Computed values

We ran r²SCAN shifted to the HSE06 gap on BaCu(SeO3)2 (space group P21/c) and found that its refractive index (589 nm, nearly ⊥ bc plane) is 1.84, its index of refraction at 589 nm for light polarized 4° from the c-axis is 1.86 and its refractive index along the b axis at 589 nm is 1.87.

We ran HSE03 on TaGaP (space group #129) (using the TaSiP cell parameters) and found that its lowest zone-centre optic mode frequency (negative when imaginary) is 90.47 cm⁻¹.

When PbCPH6Cl3 (space group Pm) is calculated with r²SCAN+rVV10, the volume per atom is 16 Å³ per atom.

We ran r²SCAN shifted to the HSE06 gap on Li2PrIrH8 (space group #164) and found that its ordinary index no at 589 nm (E ⊥ c) is 2.43 and its index of refraction for c-polarized light (589 nm) is 2.42.

When YFeNi4 (space group Cmmm) is calculated with r²SCAN, the K0 is 155 GPa.

We ran SCAN0 on WAlO4 (space group C2/m) and found that its calculated band gap Eg is 3.3 eV.

When AgCuHgSnS4 (space group I-4) is calculated with r²SCAN, the αs (opaque sample) is 73 %, the luminous transmittance T_lum for a 10 nm thin film is 62 %, the hyperbolic bandwidth is 0.00 eV and the average interband ε₂ between 800 and 2500 nm is 3.3.

We ran HSE06+D3 on BrCl (space group #63) ((100) in-plane biaxial strain of +1%) and found that its calculated band gap Eg is 3.2 eV.

When TeO3 (space group #62) is calculated with HSE, the calculated band gap Eg is 2.9 eV. When TeO3 (R-3c) is measured, the band gap is 3.1 eV (reanalysis of a published diffuse reflectance spectrum).

We ran HSE on Bi2MnTe4 (space group #166) and found that its E_f is -0.4 eV atom⁻¹.

We ran r²SCAN with HSE06 band edges on a vacancy on the Ba sublattice (VBa) in Ba3Ir(CN)3 (space group #176) (under the most favorable growth conditions for the defect) (remark: further charges may be stable) and found that its E_form at the VBM (q = -2) is 2.76 eV.

When Pd2AuIn (space group #123) is calculated with HSE, the calculated band gap Eg is 0.0 eV.

We ran r²SCAN + SOC on holes in Cs2Te5 (space group #63) (remark: The undoped crystal's own electrons and holes change the coefficient by 10 μV/K or more up to 10¹⁸ per cm³ at 600 K and up to 10¹⁹ at 900 K, and the second set's often at heavier doping and lower temperature too. Those values, of which some even have their sign reversed, hang on the gap, and on giving electrons and holes the same relaxation time. r2SCAN usually makes a gap too narrow. HSE06 gives these bands a gap of 0.83 eV) and found that its maximum S²σ/τ at 300 K is 8.2 ×10¹⁰ W/(m K² s), its maximum S²σ/τ at 600 K is 16 ×10¹⁰ W/(m K² s) and its maximum S²σ/τ at 900 K is 23 ×10¹⁰ W/(m K² s).

When Sr8Ga16S31 (space group P1) is calculated with r²SCAN, the modulus of rigidity is 25 GPa and the E is 62 GPa.

When β-SnS (space group #63) ([010] axis strained by +1.6%, remaining dimensions unchanged) is calculated with HSEsol, the median photon energy of the optical transitions is 3.066 eV.

When Ba3SnN (space group #221) is calculated with r²SCAN+rVV10, the volume per atom is 33 Å³ per atom.

We ran r²SCAN on digenite (Cu9S5) and found that its N(EF) is 0.33 per eV per atom.

When I4/mmm In(110) on P-3m1 CaMg2Bi2(0001) is calculated with r²SCAN+rVV10, the shortest distance across the interface is 2.88 Å.

We ran HSE on a Mg–vacancy defect pair (MgZn–VGa) in InGaZnO4 (space group #10) (modeled as an ordered alloy) (remark: the host may rearrange around Mg_Zn–v_Ga(0)) and found that its (0/3-) charge transition level above the VBM is 1.66 eV and its (0/3-) charge transition level below the CBM is 1.32 eV.

We ran r²SCAN+U+rVV10 on Na5CrBr8 (space group Cmmm) and found that its effective DOS Nv (T = 300 K) is 4.5e+20 per cm³, its ΔE to next VB (same spin) is 0.00 eV and its energy separation between the spin-up and spin-down valence-band maxima is 0.01 eV.

We ran r²SCAN+rVV10 on Sc2Te3 (space group #71) (calculated at 600 K) and found that its median velocity of phonons carrying heat along the worst-conducting direction is 1.5 km/s and its median lifetime of phonons carrying heat along the worst-conducting direction is 18 ps.

When CdSiP2 (space group #33) is calculated with GGA-PBEsol (remark: without LO-TO splitting), the highest-frequency Γ mode without LO–TO splitting is 487 cm⁻¹.

When Fe4CoNiPd2Al8 (space group #156) is calculated with PBEsol+DMFT at 600 K with a fixed double counting, the share of the density of states projected onto magnetic ions at the poorer gap edge in dynamical mean-field theory (0 if there is no gap or a wide band sets it) is 0.00 %.

When ZrScP4 (space group #191) is calculated with r²SCAN, the E_f is -0.5 eV atom⁻¹.

When Y6Al2Sb (space group Immm) is calculated with r²SCAN, the unsigned on-site spin magnetic moment (Y, w/ SOC) is 0.22 Bohr magnetons.

When a-Ta0.39Ti0.29B0.24Nb0.08 is calculated with r²SCAN (remark: a learned potential made the glass), the ρ is 10.4 g/cm^3.

When La8Co2C (space group #12) is calculated with r²SCAN, the Co magnetic moment is -0.06 Bohr magnetons and the C magnetic moment is -0.04 Bohr magnetons.

We ran r²SCAN + SOC on conduction-band electrons in Ba3TiSn2O9 (space group #164) and found that its Seebeck coefficient S at T = 900 K and doping concentration 1e+18 cm⁻³ is -786 uV/K, its Seebeck coefficient S at T = 900 K and doping concentration 1e+19 cm⁻³ is -588 uV/K, its Seebeck coefficient S at T = 900 K and doping concentration 1e+20 cm⁻³ is -394 uV/K and its Seebeck coefficient S at T = 900 K and doping concentration 1e+21 cm⁻³ is -222 uV/K.

When FrRbTeF6 (space group #143) is calculated with r²SCAN, the average Bader charge of Fr is 0.95 e, the average Bader charge of Rb is 0.92 e, the average Bader charge of Te is 2.74 e and the average Bader charge of F is -0.77 e.

When YRhB4 (space group Pbam) is calculated with r²SCAN, the modulus of rigidity is 157 GPa, the E is 380 GPa, the Poisson's ratio σ is 0.21, the mass density is 6.38 g/cm^3, the bulk modulus B is 220 GPa and the elastic anisotropy (universal index) is 0.24.

When paradamite (Zn2(AsO4)(OH)) is calculated with r²SCAN (remark: without LO-TO splitting), the highest-frequency Γ mode without LO–TO splitting is 3601 cm⁻¹. In the lab, Zn2(AsO4)(OH) (Pnnm) shows a highest zone-centre phonon of 3540 cm⁻¹ (powder, FTIR transmission).

When Ru3Ga (space group Fm-3m) is calculated with BEEF-vdW, the volume per atom is 14 Å³ per atom.